Calculated properties

Pb3ZnS2Se2 in R3m | r2SCAN meta-GGA | volume 26.0 Å³ per atom
C16H11FeNO5S2 in P-1 | r2SCAN+rVV10 | N 2p orbital occupancy per atom 3.6 | mean energy of the filled nitrogen 2p states measured from the valence band edge -3.57 eV | H 1s orbital occupancy per atom 0.7 | mean energy of the filled hydrogen 1s states measured from the valence band edge -6.03 eV | Fe 3d orbital occupancy per atom 6.9 | mean energy of the filled iron 3d states measured from the valence band edge -2.44 eV
wadsleyite (magnesium orthosilicate), hole carriers | r2SCAN + SOC | maximum S²σ/τ at room temperature 15 ×10¹⁰ W/(m K² s) | maximum S²σ/τ at 600 K 17 ×10¹⁰ W/(m K² s) | maximum S²σ/τ at 900 K 17 ×10¹⁰ W/(m K² s)
MgAl2Te4 (magnesium aluminum telluride) in I-4 | HSEsol | calculated energy gap 2.87 eV
guanajuatite (bismuth selenide) | HSE06 hybrid DFT | calculated min. direct gap 1.40 eV | calculated E_g^SOC 0.84 eV; vs experimental value: Bi2Se3 (tetradymite, R-3m): band gap 0.27 eV (298 K); Bi2Se3 (trigonal layered, R-3m): band gap 0.2 eV (optical measurement)
ZrIn2Si (zirconium indium silicide) in I4/mmm | DFT (PBEsol) | resistivity ρ at 300 K 27.4 μΩ-cm
KAgO2 in C2/m | DFT (PBEsol) | formation energy -0.75 eV/atom
La5PTe4 in I4/mmm | r2SCAN+rVV10 | density of states at the Fermi energy including spin-orbit interaction 0.54 per eV per atom
intermetallic Mg2Ag7 in Cmcm | r2SCAN meta-GGA | ε″ (interband, 0.5 eV) 73 | ε″ (interband, 0.75 eV) 38 | ε″ (interband, 1 eV) 24 | ε″ (interband, 1.25 eV) 14 | ε″ (interband, 1.5 eV) 8.0 | ε″ (interband, 2 eV) 3.6
33R-silicon carbide in R3m, -1.5% biaxial strain in the (0001) plane | r2SCAN meta-GGA | lowest q = 0 optical phonon frequency ν_opt (minus sign if imaginary) 85.89 cm^-1 | relative permittivity ε_r (electronic contribution, averaged over directions) 6.554 | direction-averaged n(0) 2.560 | extraordinary minus ordinary refractive index 0.065; vs experimental value: unstrained SiC (moissanite, P63mc): size of the birefringence 0.043 (synthetic); unstrained SiC (phase not stated): refractive index 2.68; unstrained SiC (α): electronic permittivity 6.7 (from n squared)
Ba3SbAs in P21/c | r2SCAN+rVV10 | C46 2.1 GPa
TeSe3O in P1 | r2SCAN and r2SCAN+rVV10 | ε(0) 19.7
intermetallic CaAu2Zn3 in C2/m | r2SCAN meta-GGA | reflectance at 450 nm 70 % | reflectance at 550 nm 73 % | reflectance at 633 nm 77 % | reflectance at 650 nm 77 %
BiRhTe (bismuth rhodium telluride) in P213 | HSE06 hybrid DFT | calculated min. direct gap 0.62 eV
Rb4SSe in P4/mmm, +0.5% biaxial strain in the (001) plane | PET-MAD-S 1.6+D3(BJ) (machine-learned potential) (remark: without LO-TO splitting) | ω_max(Γ) 164 cm^-1
intermetallic Ca2Zn3Pb6 in Cmcm, (021) surface plane | r2SCAN meta-GGA | electron work function 3.79 eV
Cs2H2As2O7 in C2/c | r2SCAN meta-GGA | main component V_zz of the EFG tensor at Cs 4.49 ×10²¹ V/m² | Cs quadrupolar asymmetry parameter η_Q 0.12 | absolute value of the nuclear quadrupole coupling constant of cesium 0.372 MHz | highest ν_NQR(Cs) 0.080 MHz | main component V_zz of the EFG tensor at H 2.12 ×10²¹ V/m² | H quadrupolar asymmetry parameter η_Q 0.20
CdHf2TeO8 in Cmmm | r2SCAN meta-GGA | volume 12.5 Å³ per atom
Sr3Pd2Ag7 in R-3m | r2SCAN meta-GGA | average QTAIM atomic volume of Sr 19.9 Å^3 | average QTAIM atomic volume of Pd 21.3 Å^3 | average QTAIM atomic volume of Ag 22.9 Å^3
intermetallic Ta6Nb2Au in C2/m | r2SCAN meta-GGA | ratio of absorption cross-section to particle volume for a small sphere suspended in water at wavelengths of 400 to 700 nm 15 μm²/μm³ | ratio of absorption cross-section to particle volume for a small sphere suspended in water at wavelengths of 700 to 1350 nm 3.1 μm²/μm³
β-InSe in P63/mmc, -1% uniaxial strain along [11-20] | PET-OMAD-S+D3(BJ) (machine-learned potential) | volume 27.4 Å³ per atom
Ti2Pt2SnSi (titanium platinum tin silicide) in Pm | r2SCAN meta-GGA | volume 18.3 Å³ per atom
intermetallic LaMgAg in P-62m | r2SCAN meta-GGA | Drude plasma frequency in the a direction 2.7 eV | c-axis plasma frequency 3.9 eV
CaZnGa4O8 (calcium zinc gallium oxide) in F-43m | r2SCAN meta-GGA | volume 11.1 Å³ per atom
MnCd3Se4 (manganese cadmium selenide) in P-42m | DFT (PBEsol) | Debye temperature from elastic constants 184.8 K
Ag2HgGeTe3Se in Cm, (010) surface plane | the study of adsorption in HSE06 (starting from r2SCAN+rVV10's structures) | oxygen adsorption energy calculated with the HSE06 hybrid functional 1.53 eV | sulfur adsorption energy calculated with the HSE06 hybrid functional 0.45 eV | HSE06 adsorption energy difference ΔE_O* − ΔE_S* 1.082 eV
Ba6Ag16N in Im-3m | r2SCAN meta-GGA | lightness (L*) 79 | redness (a*) 1 | color parameter b* 4 | chroma C* 4
La8Zn2Al in C2/m | r2SCAN meta-GGA | ρλ product along the least favorable axis 34.6 ×10⁻¹⁶ Ω m²
intermetallic Sr2Rh5Ga4 in Fmmm | r2SCAN meta-GGA | ratio of absorption cross-section to particle volume for a small sphere suspended in water at wavelengths of 400 to 700 nm 23 μm²/μm³ | ratio of absorption cross-section to particle volume for a small sphere suspended in water at wavelengths of 700 to 1350 nm 5.1 μm²/μm³
Sc2Cu2Sb (scandium copper antimonide) in P4/mbm | r2SCAN meta-GGA | density of states at the Fermi energy including spin-orbit interaction 0.34 per eV per atom
Ta4Pd2N in Fd-3m | r2SCAN meta-GGA | calculated E_g^SOC 0.00 eV
In2AlGaS4 (indium aluminum gallium sulfide) in Cm, +1% biaxial strain in the (010) plane, other dimensions held | r2SCAN meta-GGA | lowest q = 0 optical phonon frequency ν_opt (minus sign if imaginary) 35.84 cm^-1 | relative permittivity ε_r (electronic contribution, averaged over directions) 7.437 | direction-averaged n(0) 2.727